Simulation summary

When Rb2ZnPH (P21/m, monoclinic) is calculated with r2SCAN+rVV10, the calculated E_g is 2.09 eV.
When interstitial O in SrSeO3 (P21/c) (in the growth that favours it most) is calculated with r2SCAN+rVV10 with HSE06 band edges (remark: further charges may be stable), the formation energy for E_F in the middle of the band gap is 0.91 eV.
When Ta4Nb5 (P-3m1, trigonal) (at the lattice parameters of Ta4W5) is calculated with HISS, the calculated E_g is 0.00 eV.
We ran r2SCAN+rVV10 on Bi2Ge3Se6 (R3m, rhombohedral) and found that its rate of change of the top mode's frequency with pressure is 3.4 cm-1/GPa, its Grüneisen parameter γ_i of the highest-wavenumber mode is 0.44, its lowest Grüneisen parameter among modes from 50 cm-1 upward is -0.39 and its B_0 is 30 GPa.
Experimentally, In2Se3 (α1, hexagonal) has a thermal conductivity of 1.05 W/(m K) (300 K, lattice part). Experimentally, In2Se3 (β, R-3m) has a thermal conductivity of 60 W/(m K) (in the basal plane, 35 nm thick layer, micro-Raman with FEA). When γ-In2Se3 (P61) is calculated with r2SCAN+rVV10, the r2SCAN phonon thermal conductivity in the a direction at 300 K from Boltzmann transport theory is 1.28 W/(m·K), the phonon thermal conductivity along b at 300 K from r²SCAN Boltzmann transport calculations is 1.28 W/(m·K), the lattice thermal conductivity κ_L in the c direction at 300 K from the phonon BTE with the r2SCAN functional is 1.26 W/(m·K), the cutoff MFP giving half of the total lattice thermal conductivity at 300 K by the BTE with the r2SCAN meta-GGA is 65.7 nm, the isotropic average of the lattice thermal conductivity tensor at 300 K without isotopic disorder (phonon Boltzmann equation, r2SCAN meta-GGA) is 1.29 W/(m·K) and the four-phonon contribution to the total scattering rate of heat-carrying phonons at 300 K (BTE, r2SCAN) is 8.6 %.
As measured, MnPd (CuAuI type, P4/mmm) has an ordered moment of 4.4 μB (for Mn, 298 K, neutron diffraction). When CuAu-I-type MnPd is calculated with r2SCAN+SOC (remark: not the ground state), the electronic DOS in a window of about ±0.2 eV centered on the Fermi energy is 0.332 states/eV per atom, the maximum local spin moment is 4.151 μB and the maximum absolute site-resolved orbital moment m_orb is 0.027 μB.
We ran r2SCAN with spin–orbit coupling on electrons in orthorhombic perovskite ZnGeO3 and found that its peak τ-scaled power factor σS²/τ at 300 K is 2.1 ×10¹⁰ W/(m K² s), its peak τ-scaled power factor σS²/τ at 600 K is 5.7 ×10¹⁰ W/(m K² s) and its peak τ-scaled power factor σS²/τ at 900 K is 10 ×10¹⁰ W/(m K² s).
When NiAs-type SnCu (+2% (0001) biaxial strain) is calculated with PBEsol (remark: without LO-TO splitting), the maximum zone-center phonon frequency (no LO-TO splitting) is 244 cm⁻¹.
When Ca2CoGa4Ge2 (I4/mmm) is calculated with r²SCAN, the mean interband ε″ (800–2500 nm) is 26.
When Sr3TeS2 (Immm, orthorhombic) is calculated with r2SCAN+rVV10, the elastic stiffness C44 is 20.7 GPa, the elastic stiffness C55 is 46.2 GPa and the elastic stiffness C66 is 22.6 GPa.
We ran r²SCAN on a Li4Ga3Si3O12Br sodalite(110) slab (a half layer of Li2Br termination above O) and found that its filled surface-state position with respect to the VB maximum is 1.30 eV, its onset of empty surface states below the bulk CB edge is 0.25 eV and its tensile surface stress τ averaged over in-plane directions is -0.5 N/m.
We ran r²SCAN on a Sc4AsS3(101) slab (I4/mmm, tetragonal) (a half layer of ScS termination above ScS and ScAs) and found that its outward displacement of the outermost Sc atoms relative to the slab centre is -0.23 Å and its outward displacement of the outermost S atoms relative to the slab centre is 0.10 Å.
We ran r²SCAN on ZrFeCo (Imma) and found that its G-modulus is 68 GPa and its Young's modulus of elasticity is 176 GPa.
When a neutral S vacancy (site 1 of 3) in TaSnS3Se (P3m1) (24-atom cell) is calculated with r2SCAN+D3(BJ), the electronic DOS in a window of about ±0.4 eV centered on the Fermi energy is 0.229 states/eV per atom.
We ran r²SCAN on CaFe2SiC (Cmcm) and found that its average volume of calcium atoms by Bader partitioning is 11.6 Å³, its average volume of iron atoms by Bader partitioning is 12.7 Å³, its average volume of silicon atoms by Bader partitioning is 16.9 Å³ and its average volume of carbon atoms by Bader partitioning is 13.8 Å³.
When AsPO2F6 (P-1, triclinic) is calculated with PET-OMAD-S+D3(BJ) (machine-learned potential) (remark: without LO-TO splitting), the maximum zone-center phonon frequency (no LO-TO splitting) is 1167 cm⁻¹.
When AlVF5 (Immm, orthorhombic) is calculated with r2SCAN+U and HSE06, the static dielectric constant is 4.9.
We ran PBEsol on RbAgSe (P63/mmc, hexagonal) (remark: doubtful: the gap is so narrow that the bands may be inverted) and found that its directionally averaged hole effective mass (harmonic mean) is 0.088 m_e.
Experimentally, C26H18N4Ni (Cmc21) at ambient pressure has a volume of 9.38 Å³/atom (150 K, diffraction). We ran r2SCAN+rVV10 on C26H18N4Ni (Cmc21, orthorhombic) (pressurized to 4 GPa) and found that its volume per atom is 7.8 Å³/atom.
We ran r²SCAN on Fe7Mn3 (P3m1, trigonal) (shear strain of +2.25% between the [0001] and [11-20] directions) and found that its electronic DOS in a window of about ±0.2 eV centered on the Fermi energy is 1.194 states/eV per atom, its E_strained − E_unstrained is 2.690 meV per atom and its τ is 3.784 GPa.
We ran r2SCAN+rVV10 on HgC12N6H8Br2 (P-1) and found that its elastic stiffness C44 is 7.7 GPa, its elastic stiffness C55 is 9.7 GPa, its elastic stiffness C66 is 5.6 GPa, its elastic stiffness C14 is 0.2 GPa, its elastic stiffness C15 is -10.8 GPa and its elastic stiffness C16 is 4.2 GPa.
We ran r2SCAN, for the best-conducting or the mean polarisation on CsNa6Hg4 (P4/mmm, tetragonal) and found that its lowest plasmon resonance energy (max-conductivity or avg. polarization) is 3.21 eV.
We ran HSE06 on Pb4CdTe5 (I4/mmm, tetragonal) (+2% (001) biaxial strain) and found that its length of lattice vector a is 4.658 Å, its unit cell dimension c is 31.85 Å, its mass per unit volume is 7.590 g/cm3, its mean nearest-neighbour distance is 3.084 Å, its shortest Cd–X distance (X in the first shell) is 2.964 Å and its longest Cd–X distance (X = first-shell neighbor) is 3.294 Å.
When CaCr2Se4 (P2/m, monoclinic) is calculated with r²SCAN, the Ca-projected mean phonon frequency is 167 cm⁻¹, the Cr-projected mean phonon frequency is 218 cm⁻¹ and the Se-projected mean phonon frequency is 149 cm⁻¹.